Computed values

PBEsol+DMFT gives MgCdCo2Te4 [I-4m2] an electronic heat capacity coefficient γ of 51.568 mJ/(mol K²). PBEsol+DMFT predicts that La$_{4}$CoBiSb [Amm2] (+3% uniaxial strain along [100]) has an electronic heat capacity coefficient γ of 14.098 mJ/(mol K²). PBEsol+DMFT predicts that Mo$_{2}$GaC [C2/m] has an electronic heat capacity coefficient γ of 10.596 mJ/(mol K²). PBEsol+DMFT predicts that YNi$_{2}$Pb [P6$_{3}$/mmc] has an electronic heat capacity coefficient γ of 7.176 mJ/(mol K²). PBEsol+DMFT predicts that Sc3NiIn2 [P4/mmm] has an electronic heat capacity coefficient γ of 11.352 mJ/(mol K²). PBEsol+DMFT gives HfFe$_{2}$In [P4/mmm] an electronic heat capacity coefficient γ of 34.444 mJ/(mol K²). PBEsol+DMFT gives CrC [I4$_{1}$/amd] an electronic heat capacity coefficient γ of 8.790 mJ/(mol K²). PBEsol+DMFT gives MoPt$_{2}$Au$_{2}$ [P$\bar{3}$m1] an electronic heat capacity coefficient γ of 11.605 mJ/(mol K²). PBEsol+DMFT predicts that HfTaFe$_{4}$ [P$\bar{3}$m1] has an electronic heat capacity coefficient γ of 52.842 mJ/(mol K²). PBEsol+DMFT predicts that Ti$_{2}$Ta$_{2}$CoAl$_{7}$ [Imm2] has an electronic heat capacity coefficient γ of 22.98 mJ/(mol K²). PBEsol+DMFT gives ZnNi2AuN [P4/mmm, tetragonal] (in the MgNi2AuN lattice) an electronic heat capacity coefficient γ of 7.220 mJ/(mol K²). PBEsol+DMFT gives TaWMoC$_{3}$ [R3] an electronic heat capacity coefficient γ of 6.942 mJ/(mol K²). PBEsol+DMFT gives NiSi [Pmmn] an electronic heat capacity coefficient γ of 1.358 mJ/(mol K²). As measured, NiSi (Pnma) has a Sommerfeld coefficient of 1.73 mJ/(mol K²). PBEsol+DMFT gives MoSn$_{4}$S$_{8}$Se$_{2}$ [P3m1] an electronic heat capacity coefficient γ of 6.81 mJ/(mol K²). PBEsol+DMFT gives Cr$_{3}$Sn [Pm$\bar{3}$n] an electronic heat capacity coefficient γ of 13.100 mJ/(mol K²). PBEsol+DMFT predicts that CoZn2 [P-3m1] has an electronic heat capacity coefficient γ of 23.094 mJ/(mol K²). PBEsol+DMFT gives HfNb3CN3 [Pm-3m] an electronic heat capacity coefficient γ of 10.432 mJ/(mol K²). PBEsol+DMFT predicts that Ca$_{2}$Co$_{4}$B$_{4}$ON [Cmmm] (+1.2% uniaxial strain along [100]) has an electronic heat capacity coefficient γ of 23.78 mJ/(mol K²). PBEsol+DMFT gives LaCrC$_{2}$ [Amm2] (at 2 GPa) an electronic heat capacity coefficient γ of 17.508 mJ/(mol K²). PBEsol+DMFT predicts that RePd$_{6}$Au$_{2}$ [C2/m] has an electronic heat capacity coefficient γ of 18.441 mJ/(mol K²). PBEsol+DMFT gives a (001)-oriented surface of IrNiO$_{4}$ [P2/c] (5.0 Å film) an electronic heat capacity coefficient γ of 61.74 mJ/(mol K²). PBEsol+DMFT predicts that a (0001)-oriented surface of Sc$_{2}$Ni$_{6}$Si [P$\bar{3}$m1] (5.3 Å film) has an electronic heat capacity coefficient γ of 23.607 mJ/(mol K²). PBEsol+DMFT gives NiCo2Ge2 [P-6m2] (remark: not the ground state) an electronic heat capacity coefficient γ of 20.945 mJ/(mol K²). PBEsol+DMFT gives TiTaNb$_{2}$Ge$_{2}$ [P4mm] an electronic heat capacity coefficient γ of 8.814 mJ/(mol K²).